First-principles data

Ag2MgBa2 (space group C2/m) / DFT-r2SCAN / states at the Fermi level 0.65 per eV per atom
ZnMnTe2 (space group R3m), at 300 K / r2SCAN+rVV10 / lattice thermal conductivity within one 100 nm grain (a) 4.1 W/(m K) / lattice thermal conductivity within one 100 nm grain (b) 4.1 W/(m K) / lattice thermal conductivity within one 100 nm grain (c) 3.5 W/(m K)
zinc telluride, vacancy-assisted diffusion of substitutional P on Te sites, q = +1 / DFT-HSE06 / migration barrier (in all three dimensions) 2.39 eV / top of the highest hop in which the guest moves 2.39 eV
AgTl3Cs4Br8 (space group R-3m) / r2SCAN+rVV10 / energy above hull 79 meV/atom / cohesive energy 2.94 eV/atom / density 5.04 g/cm³ / formation energy with spin-orbit coupling -1.334 eV/atom
defect chalcopyrite cadmium aluminum selenide (space group I-4) / DFT-PBEsol / static permittivity 9.3
Al2CaGe2 (space group P-3m1) / r2SCAN+SOC (remark: The undoped crystal's own electrons and holes change the coefficient by 10 μV/K or more up to 10²⁰ per cm³ at 300 K, up to 10²⁰ at 600 K and up to 10²⁰ at 900 K, and the second set's often at heavier doping and lower temperature too. Those values, of which some even have their sign reversed, hang on the overlap, and on giving electrons and holes the same relaxation time. r2SCAN can close a real gap. HSE06 gives these bands no gap) / undoped carriers of each sign (300 K) 9.1e+19 per cm³ / undoped carriers of each sign (600 K) 1.2e+20 per cm³ / undoped carriers of each sign (900 K) 1.7e+20 per cm³
juangodoyite Na2CuC2O6 / r2SCAN+U / mean Bader charge (Na) 0.90 e / mean Bader charge (Cu) 1.23 e / mean Bader charge (C) 2.36 e / mean Bader charge (O) -1.29 e
Al3NPAs (space group Imm2) / DFT-PBEsol / lowest optical phonon at the zone centre (negative if imaginary) 96.56 cm⁻¹
MgRbBr3 (space group P6_3/mmc) / DFT-HSE06 / computed band gap 5.23 eV
Ca3Ni6PdB2 (space group R-3m) / DFT-r2SCAN / bulk modulus 114 GPa
elemental phosphorus (space group P-3m1) / HSE06+SOC / undoped conductivity over relaxation time (600 K) 0.0077 ×10¹⁸ per Ω m s / undoped conductivity over relaxation time (900 K) 0.18 ×10¹⁸ per Ω m s
CoNiGa2 (space group P4/mmm), 1 + 1 superlattice / DFT (LDA) / volume 11.3 Å³/atom
SnGa4Zn2 (space group C2/m) / DFT-r2SCAN / states at Fermi level with spin-orbit coupling 0.30 per eV per atom
InAu2SbSe4 (space group P1) / r2SCAN+rVV10 / electron mass (at 21° from [10−1]) 0.27 m_e / electron mass (at 16° from [101]) 0.40 m_e / electron mass (at 20° from the normal to the ac plane) 1.1 m_e
La2NS (space group R-3m) / DFT-r2SCAN / energy of formation -1.99 eV/atom
SnCeMg (space group I4/mmm), +3% biaxial strain in (100), no Poisson relaxation / DFT-HSE06 / density of states within about 0.2 eV of the Fermi level 0.327 states/eV per atom / spin polarisation near the Fermi level 15.43 % / largest spin moment on one atom 1.049 μB / energy relative to the unstrained cell 18.10 meV/atom / mean in-plane stress, positive in tension 3.268 GPa; vs measured: unstrained SnCeMg (Pnma): ordered moment 1.45 μB (for Ce, 2 K, neutron powder diffraction)
C4H6ClLiO6 (space group P-1), electrons as charge carriers / r2SCAN+SOC (remark: The electrons are so heavy that they may hop rather than move in bands, which the calculation assumes) / Seebeck coefficient at 600 K (doping 1e+18 per cm³) -775 μV/K / Seebeck coefficient at 600 K (doping 1e+19 per cm³) -577 μV/K / Seebeck coefficient at 600 K (doping 1e+20 per cm³) -378 μV/K / Seebeck coefficient at 600 K (doping 1e+21 per cm³) -179 μV/K
TiRu7O16 (space group Immm) / DFT-r2SCAN / mean phonon frequency (Ti) 224 cm-1 / mean phonon frequency (Ru) 244 cm-1 / mean phonon frequency (O) 467 cm-1
AgTlSe (space group Pnma) / r2SCAN shifted to the HSE06 gap / refractive index at 589 nm (along a) 4.73 / refractive index at 589 nm (along b) 4.51 / refractive index at 589 nm (along c) 4.25
TiGaSbO6 (space group P4_2nm), electrons as charge carriers / r2SCAN+SOC / Seebeck coefficient at 600 K (doping 1e+18 per cm³) -621 μV/K / Seebeck coefficient at 600 K (doping 1e+19 per cm³) -424 μV/K / Seebeck coefficient at 600 K (doping 1e+20 per cm³) -234 μV/K / Seebeck coefficient at 600 K (doping 1e+21 per cm³) -94 μV/K
film of rhombohedral KLaS2(10-14) on tetragonal SnO2(101) / r2SCAN+rVV10 / work of separation 0.959 J/m² / shortest distance across 2.40 Å / interface dipole -1.78 eV
ZnInGaO4 (space group R3m) / DFT-r2SCAN / rms displacement at 298 K (O, c) 0.075 Å / rms displacement at 298 K (O, perpendicular to c) 0.075 Å
Y4CS2 (space group Cmmm) / r2SCAN+SOC / volume 22.7 Å³/atom
2H-MoSe2 (space group P63/mmc), O on Se's site, in the growth that favours it most / r2SCAN+rVV10 with HSE06 band edges (remark: The perfect crystal gains by a distortion that a defect or a carrier set off in another calculation, so it is probably unstable at 0 K, and these numbers are for the undistorted form) / formation energy with Fermi level at valence band top (charge 0) 0.65 eV
Pb4Rb3F12 (space group Im-3) / DFT-r2SCAN / states at the Fermi level 0.16 per eV per atom
ZnCu2SiSe3S (space group Cm) / DFT-r2SCAN / lattice thermal conductivity in its best direction at 300 K by the Boltzmann equation in r2SCAN 5.40 W/(m K)
gallium orthoniobate (space group C2/m), O self-interstitial / r2SCAN with HSE06 band edges / emission width at 300 K (hole capture at charge -2) 0.66 eV
Cu3AuZn4 (space group P4/mmm) / DFT-r2SCAN / bulk modulus 134 GPa
film of orthorhombic BiVO4(010) on λ-LaBO3(101) / r2SCAN+rVV10 / work of separation 0.96 J/m² / shortest distance across 2.29 Å / interface dipole 1.21 eV
Al3Ga2O8 (space group C2/m) / DFT-r2SCAN / elastic constant (C11) 309 GPa / elastic constant (C12) 135 GPa / elastic constant (C13) 129 GPa / elastic constant (C22) 373 GPa / elastic constant (C23) 103 GPa / elastic constant (C33) 328 GPa
CaTlF3 (space group R3m) / r2SCAN+U, scaled to measurement / energy of Mn²⁺'s emission from r2SCAN+U 2.14 eV
SnBa2Se3F2 (space group Pnma) / r2SCAN+rVV10 / electrons per atom (filled shells, Ba 5p) 6.0 / band centre from the valence band top (filled shells, Ba 5p) -11.47 eV / electrons per atom (filled shells, Sn 5s) 1.2 / band centre from the valence band top (filled shells, Sn 5s) -7.64 eV / electrons per atom (filled shells, Sn 5p) 1.7 / band centre from the valence band top (filled shells, Sn 5p) -3.00 eV